Mo2VN3 (Amm2) by PBEsol (remark: without LO-TO splitting) => maximum zone-center phonon frequency (no LO-TO splitting) 618 cm-1
MgLa2HfO6 (R-3) by SevenNet-l3i5 (machine-learned potential) (remark: without LO-TO splitting) => maximum zone-center phonon frequency (no LO-TO splitting) 684 cm-1
Cd2B (P-3m1) by HSE06 (remark: without LO-TO splitting) => maximum zone-center phonon frequency (no LO-TO splitting) 673 cm-1
SrCaZn (P4/nmm) by HSEsol (remark: without LO-TO splitting) => maximum zone-center phonon frequency (no LO-TO splitting) 214 cm-1
Na3Ba3Sb2Bi (P-62m) by PET-OMat-S (machine-learned potential) (remark: without LO-TO splitting) => maximum zone-center phonon frequency (no LO-TO splitting) 161 cm-1
RbSrIrH6 (F-43m) by r2SCAN (remark: without LO-TO splitting) => maximum zone-center phonon frequency (no LO-TO splitting) 2026 cm-1
alpha-cristobalite germanium oxide (P4_12_12), (110)-plane biaxial strain: +3%, cell clamped out of plane by r2SCAN+D3(BJ)-ATM (remark: without LO-TO splitting) => maximum zone-center phonon frequency (no LO-TO splitting) 953 cm-1 [experiment: unstrained GeO2 (rutile-type, P42/mnm): highest zone-centre phonon = 873 cm⁻¹ (300 K, micro-Raman spectroscopy)]
Mg3ZnSe4 (Amm2), -2% equibiaxial strain in (010) by r2SCAN (remark: without LO-TO splitting) => maximum zone-center phonon frequency (no LO-TO splitting) 325 cm-1